Experiment gives unstrained ZnS (F-43m) a volume of 19.84 Å³/atom (diffraction). Calculations on zinc-blende ZnS in F-43m (+1.6% biaxial strain in the (110) plane) with PBEsol yield a volume of 19.6 Å³ per atom. Calculations on holes in Y2GeO4(CO3) in P-1 with r²SCAN with spin–orbit coupling (remark: The holes are so heavy that they may hop rather than move in bands, which the calculation assumes) yield a S (900 K, doping 1e+18 cm⁻³) of 790 μV/K, a S (900 K, doping 1e+19 cm⁻³) of 591 μV/K, a S (900 K, doping 1e+20 cm⁻³) of 392 μV/K and a S (900 K, doping 1e+21 cm⁻³) of 188 μV/K. With r2SCAN, we obtain for Ni4Zn3Ge in I4/mmm a spin polarization of the current (negative for minority spin) of 0.00 %, a minimum directional plasma frequency of 5.30 eV, a largest principal value of the plasma frequency tensor of 7.46 eV, a ρλ of 8.8 10⁻¹⁶ Ω m², a minimum ρλ over the transport axes of 7.3 10⁻¹⁶ Ω m² and a ρλ along the worst axis of 9.9 10⁻¹⁶ Ω m². With GW (G0W0@r²SCAN), we obtain for B2AsP in I-42d a theoretical direct band gap of 2.23 eV, a quasiparticle weight at the valence band maximum of 0.80, a quasiparticle weight at the conduction band minimum of 0.81, a theoretical SOC-corrected band gap of 2.01 eV and a theoretical direct band gap with SOC of 2.21 eV. With r2SCAN, we obtain for MgZrAu2 in P4/mmm a DOS at EF of 0.48 per eV per atom. With HISS, we obtain for SrMg4(100) in I4/m (10.8 Å thick layer) (remark: doubtful: the cells may differ in a second way, such as a distortion that only some of them made, so their differences needn't come from the stated change) an E_vac − EF of 2.81 eV. With r²SCAN+rVV10, we obtain for CsAgLaBr5 in C2/c a theoretical VBM–CBM gap of 3.53 eV. Calculations on ordered Hf1.5Ti0.5BiP in P3m1 with WC yield a density of states N(E) averaged over approximately EF ± 0.2 eV of 0.299 states/eV per atom. Calculations on IrGa2(111) in Fm-3m with r2SCAN yield an E_vac − EF of 4.45 eV. With r2SCAN, we obtain for Ni3HgAlGa in Pmmm (1 + 1 superlattice) a ΔHf of -0.30 eV per atom. Calculations on Y5MgRu4 in P4/mmm with r2SCAN (remark: metallic, and in good metals electrons carry most of the heat) yield a K/μ of 2.04, a speed of sound (longitudinal) of 4.43 km s⁻¹, a sound velocity vT (shear mode) of 2.41 km s⁻¹, a mean sound velocity vm of 2.69 km s⁻¹, a T_Debye of 289 K and a minimum lattice thermal conductivity of 0.67 W/m-K. Calculations on Sc2Ni3B6 in Cmmm with r2SCAN yield a single-crystal elastic constant C11 of 402 GPa, a single-crystal elastic constant C12 of 118 GPa, a single-crystal elastic constant C13 of 126 GPa, a single-crystal elastic constant C22 of 454 GPa, a single-crystal elastic constant C23 of 92.8 GPa and a single-crystal elastic constant C33 of 394 GPa. With HSE06, we obtain for CrVO4-type titanium(III) orthophosphate in Cmcm a clamped-ion dielectric permittivity ε(∞) of 3.30, a refractive index n of 1.82, an optical anisotropy Δn of 0.095, a normal-incidence reflectivity from ε∞ of 0.084 and an optical polarizability of 7.00 Å³ per formula unit. With HSE06, we obtain for a Si-on-Cu antisite defect (Si(Cu)) in wurtz-stannite Cu2CdSiS4 a (+3/+1) defect level above the top of the valence band of 0.38 eV, a (+3/+1) defect level below the bottom of the conduction band of 1.95 eV, a (+1/-1) defect level above the top of the valence band of 1.67 eV and a (+1/-1) defect level below the bottom of the conduction band of 0.66 eV. Calculations on Fr2CsH3 in I4/mmm (cell parameters taken from Fr2RbH3) with r2SCAN yield a lowest Γ-point phonon frequency excluding acoustic modes (imaginary reported as negative) of 21.07 cm⁻¹, a direction-averaged optical dielectric constant of 3.173, a n_avg (long-wavelength limit, mean over directions) of 1.781 and an optical anisotropy Δn (ne − no) of -0.001. Calculations on CuHg2BSe4 in I-4 with r2SCAN yield a lowest Γ-point phonon frequency excluding acoustic modes (imaginary reported as negative) of 26.75 cm⁻¹.